Measurements on Gd6FeBi2 (P-62m, 9 atoms per cell, 230 K, diffraction) yield a unit-cell volume of 256 Å³. By experiment, one obtains for Co (P63/mmc, 2 atoms per cell, X-ray diffraction) a unit-cell volume of 22 Å³. Measurements on CeS (cubic, Fm-3m, 8 atoms per cell) yield a unit-cell volume of 194 Å³. Measurements on Nb5Si3 (α, Cr5B3 type (D8l), I4/mcm, 32 atoms per cell) yield a unit-cell volume of 513 Å³. By experiment, one obtains for Na2MoO4 (Fd-3m, Z = 8, 298 K, diffraction) a unit-cell volume of 756 Å³. Measurements on Rb (bcc, Im-3m, 2 atoms per cell) yield a unit-cell volume of 176 Å³. By experiment, one obtains for LiZnAs (F-43m, Z = 4, powder, X-ray diffraction) a unit-cell volume of 210 Å³. By experiment, one obtains for CoCr2O4 (cubic normal spinel, Fd-3m, Z = 8, 300 K, powder XRD) a unit-cell volume of 579 Å³. Measurements on SrO (rock-salt, Fm-3m, Z = 4) yield a unit-cell volume of 137 Å³. Measurements on CH10N2O4 (orthorhombic, Pnma, Z = 4, single crystal, 10 K, Pnma setting, single-crystal neutron diffraction) yield a unit-cell volume of 591 Å³. By experiment, one obtains for CeCo2P2 (I4/mmm, 10 atoms per cell, 295 K, powder X-ray diffraction) a unit-cell volume of 146 Å³. Measurements on MgO (rock salt, Fm-3m, Z = 4, single crystal, high-resolution theta-2theta synchrotron X-ray diffraction) yield a unit-cell volume of 75 Å³.